Computed values

## Ti2CuAl (No. 123)
DFT (r2SCAN) results
volume per atom: 15.0 Å³ per atom

## orthorhombic perovskite NdVO3, transition: Néel
r2SCAN+U fit to orders results
Néel temperature in the mean-field approximation from a fit to the energies of magnetic configurations: 131 K
Weiss temperature θ from a fit to spin-configuration energies: -4 K
spin-wave bandwidth from exchange constants fitted to magnetic orderings: 51 meV
spin-wave speed c from a spin model fitted to the energies of magnetic orderings: 10.9 km/s

## melilite Sr2CoGe2O7
DFT (r2SCAN) results
max. atomic moment: 2.44 Bohr magnetons
μ_0M_s: 0.00 T
magnetic energy difference ΔE = E_other − E_FM (lowest-energy other order): -5 meV per magnetic atom
measured: ordered moment 2.81 μB (for Co, 2.5 K, neutron powder diffraction), saturation moment per atom 0.275 μB (in a saturating field, along c, 1.4 K, pulsed-field magnetization)

## titanium trichloride (TiCl3) (No. 12), without spin polarization
DFT (PBE) results
theoretical density: 2.36 g/cm3
E_coh per atom: 4.03 eV atom⁻¹
measured: TiCl3 (hexagonal): density 2.64 g/cm³ (298 K); TiCl3 (phase not stated): cohesive energy 3.93 eV per atom (heats of formation)

## vanadium(II) fluoride (VF2) (No. 141)
DFT (r2SCAN) results
net spin moment: 0.00 μ_B/atom

## MoSSe (No. 62), 2D slab, layer number N = 1
HSE06@PBE results
surface ionisation energy: 5.67 eV

## V3BiSb (No. 166)
DFT (PBEsol) results
formation enthalpy: -0.03 eV atom⁻¹

## orthorhombic tin selenide (No. 62), 2D slab, 3 ML
rev-vdW-DF2 results
cleaving energy: 0.47 J/m²